DFT results

Calculations on Li₄Hg [I4/m, tetragonal] with r2SCAN yield a colour parameter L* of 92, a CIELAB a* of -3, a color parameter b* of 13 and a C* of 14.
Calculations on KLi6BiO6 [R-3m] with r2SCAN yield an averaged K self-IFC of 38 N/m, an averaged Li self-IFC of 91 N/m, an averaged Bi self-IFC of 480 N/m and an averaged O self-IFC of 163 N/m.
With DD-RSH-CAM, we obtain for a H interstitial defect in Ba₅Pt₂O₉ [P321, trigonal] a (+/0) charge transition level above the VBM of 2.80 eV, a (+/0) charge transition level below the CBM of 2.24 eV, a (0/-) charge transition level above the VBM of 2.86 eV and a (0/-) charge transition level below the CBM of 2.19 eV.
With r2SCAN+rVV10, we obtain for cubic ZrO₂(110) on top of Mo(110) (remark: an idealized interface; this method failed its lab check) a clamped-ion inverse interface capacitance of -1.7 m²/F and a frozen-ion interfacial contribution to the equivalent oxide thickness of -0.6 Å.
Calculations on BaAg₂SnS₄ [I222, orthorhombic] (uniaxial strain ε = -2.4% along [010]) with HSE06 yield an average volume per atom of 25.4 A^3/atom. In experiments on unstrained BaAg2SnS4 (I222), the volume is 24.78 Å³/atom (diffraction).
With r2SCAN, we obtain for FrBiO₃ [R3̄, rhombohedral] an E_above_hull of 0.0 meV atom⁻¹, a crystal density of 7.33 g/cm3 and a spin-orbit-corrected formation energy per atom of -1.105 eV/atom.
Calculations on NbAu [P4/mmm, tetragonal] with MACE-MPA-0 (machine-learned potential) yield a softest optical mode frequency at q = 0 (negative if unstable) of 105.6 1/cm.
With r2SCAN+rVV10, we obtain for wurtzite ZnTe a combined compliance S11 + S12 (0 K) of 9.05 1/TPa, an elastic compliance S13 at 0 K of -2.35 1/TPa and an elastic compliance S33 at 0 K of 10.8 1/TPa.
Calculations on a missing Ti atom in Ti₂RhIrAs₂ [Pm, monoclinic] (1a site at (0, 0, 0)) with r2SCAN with HSE06 band edges yield a number of unpaired electrons (q = +2) of 0.00, a number of unpaired electrons (q = +1) of 1, a number of unpaired electrons (q = -2) of 2, a number of unpaired electrons (q = -3) of 1 and a number of unpaired electrons (q = -4) of 0.00.
Calculations on La₂Pt₆GaB [I4mm, tetragonal] with r2SCAN yield a C11 of 207 GPa, a C12 of 111 GPa, a C13 of 124 GPa, a C33 of 224 GPa, a C44 of 48.8 GPa and a C66 of 53.8 GPa.
With r2SCAN+rVV10, we obtain for ordered Cs₀.₃₇₅Rb₀.₅Na₀.₁₂₅I [R3̄m, rhombohedral] a shortest Na–I bond length of 3.50 Å, a shortest Rb–I bond length of 3.60 Å and a shortest Cs–I bond length of 3.76 Å.
With r2SCAN, we obtain for Nb12Sn3Sb [Pmmm] a DOS(E_F) of 1.43 per eV per atom.
With r2SCAN, we obtain for CePt₃Si [P4mm, tetragonal] an electric field gradient V_zz at Si of -1.75 ×10²¹ V/m² and an EFG asymmetry parameter η at the Si site of 0.00.
Calculations on LiMnF₄·H₂O [Pnma, orthorhombic] with r2SCAN+U yield a C44 of 34.2 GPa, a C55 of 45.4 GPa and a C66 of 23.2 GPa.
Calculations on CuZnO(AsO₄) [Pnnm, orthorhombic] with r2SCAN yield an average Bader volume per Cu atom of 9.1 Å3, an average Bader volume per Zn atom of 9.8 Å3, an average Bader volume per As atom of 7.7 Å3 and an average Bader volume per O atom of 14.7 Å3.
With r2SCAN, we obtain for calciborite (CaB₂O₄) [Pccn, orthorhombic] a density-of-states mass of conduction electrons of 0.63 m_0, a N_C (300 K) of 1.3e+19 cm^-3, an energy separation to the next conduction band of 0.48 eV, an effective mass of a hole (m*_h) of 12 m_0, a hole density-of-states effective mass of 16 m_0 and an effective density of states in the valence band at 300 K of 1.6e+21 cm^-3.